Computed values

With r2SCAN+U, we obtain for lithium manganese oxide (Li₅Mn₄O₁₀) (C2) a crystallographic density D_x of 4.07 g/cm³ and an E_compound − E_competing phases of 63 meV per atom. With r2SCAN+rVV10, we obtain for thorium phosphide (ThP₂) (Fm3̄m) a crystallographic density D_x of 6.50 g/cm³, an E_compound − E_competing phases of 631 meV per atom, a cohesive energy of the solid of 5.12 eV atom⁻¹ and a total density of states (TDOS) at E_F of 1.29 per eV per atom. With GW (G₀W₀@PBE), we obtain for cubic Mg₂Si (+1.6% [111] uniaxial strain) a calculated direct gap E_g,dir of 2.306 eV. As measured, unstrained Mg2Si (Fm-3m) has a smallest direct gap of 2.17 eV (roughly, at 77 K, by reflectivity). Calculations on CuHCl₂F (Pnma) with PBEsol yield a crystallographic density D_x of 3.13 g/cm³ and a total density of states (TDOS) at E_F of 0.24 per eV per atom. With isotropic Eliashberg theory in r2SCAN, we obtain for NbZnAl₂ intermetallic (I4/mmm) a r2SCAN-based critical temperature within the isotropic Migdal–Eliashberg formalism of 0.0 K. Calculations on LiMnFeCl6 (C2) with a study of an altermagnet's splitting in HSE06 (with r2SCAN+U's k-mesh correction) yield an average altermagnetic spin splitting (HSE06) of 0.042 eV. With PW91, we obtain for LiSn2As2 (R-3m) a calculated E_g of 0.0 eV. Calculations on CO2 (Ima2) (+1% biaxial strain in the (010) plane) with PBE+D3(BJ) yield an E_strain of 1.809 meV per atom and an average in-plane stress (tensile positive) of 3.130 GPa. Calculations on ZnAsO₂Cl (P4mm) with r2SCAN+D4 yield a magnetic moment of 0.0 μB/atom. With LDA, we obtain for Sn3Ge5 (P-43m) a bulk modulus B_0 of 59 GPa. Calculations on ZrNCl (R-3m) (at 1.5 GPa) with PBE+D3(BJ) yield a lowest zone-center optical phonon frequency (negative if imaginary) of 127.5 cm^-1, a lattice thermal conductivity (κ_xx + κ_yy + κ_zz)/3 at 300 K of 13.47 W/(m·K), a phonon thermal conductivity κ_ph in the plane normal to c at 300 K of 18.83 W/(m·K), a lattice contribution to the c-axis thermal conductivity at 300 K of 2.752 W/(m·K) and an average κ_L at 300 K (isotopically pure) of 14.26 W/(m·K). Calculations on alpha-Hg₃S₂Cl₂ (I2₁3) with DD-RSH-CAM with spin-orbit coupling yield an offset of the lowest direct gap above the band gap calculated with DD-RSH-CAM of 0.01 eV.